First-principles data

| Formula | Space group | Case | Theory | Calculated energy gap [eV] | experiment |
|---|---|---|---|---|---|
| LaSeF | P63/mmc | +2% biaxial strain in the (0001) plane | DFT-PBEsol | 1.49 | unstrained LaSeF (P63/mmc): band gap = 2.81 eV (powder, diffuse reflectance) |
| Ti2CoIn | C2/m | (100) surface, 12.3 Å film | DFT-r2SCAN | 0.00 | - |